According to r2SCAN, rhombohedral Al₂CuNa₂ [R3̄m, rhombohedral] has a bulk modulus of 20 GPa.

At the r2SCAN level, rhombohedral VCaO₂ [R3̄m, rhombohedral] shows a bulk modulus of 151 GPa.

According to r2SCAN, triclinic AlGaMn₄ [P1̄, triclinic] has a bulk modulus of 84 GPa.

At the r2SCAN level, Ti6Ga2As [P-62m] shows a bulk modulus of 135 GPa.

According to r2SCAN, orthorhombic Cu₃Pd₃Mg₂ [Pmmm, orthorhombic] has a bulk modulus of 131 GPa.

According to r2SCAN+rVV10, triclinic C₁₄H₁₄Cu₂I₂N₄ [P1̄, triclinic] has a bulk modulus of 16 GPa.

At the PBEsol level, monoclinic Zn₂Cd₂Se₃Te [C2, monoclinic] shows a bulk modulus of 55 GPa.

According to r2SCAN, SrCa4Mg2 [Cmmm] has a bulk modulus of 19 GPa.

At the PET-OMat-S (machine-learned potential) level, trigonal VWSi₃C₅ [P3m1, trigonal] shows a bulk modulus of 205 GPa.

According to r2SCAN+rVV10, monoclinic Bi₃Au [P2₁/m, monoclinic] has a bulk modulus of 52 GPa.

At the r2SCAN level, monoclinic Zn₃AgBa₂ [Cm, monoclinic] shows a bulk modulus of 32 GPa.

According to r2SCAN, C14 Laves phase ScTc2 [P63/mmc] has a bulk modulus of 201 GPa.

According to r2SCAN, monoclinic cobalt monosilicide [P2₁/c, monoclinic] has a bulk modulus of 237 GPa. In experiments on CoSi (P213), the bulk modulus is 207 GPa.

According to r2SCAN, monoclinic Sc₈C₂N₃ [C2/m, monoclinic] has a bulk modulus of 124 GPa.

At the AFQMC level, cubic magnesium oxide [Fm3̄m, cubic] shows a bulk modulus of 160 GPa. Measurements on it find a bulk modulus of 162 GPa (halite).

At the r2SCAN level, orthorhombic MnGeO₄ [Pmmm, orthorhombic] shows a bulk modulus of 255 GPa.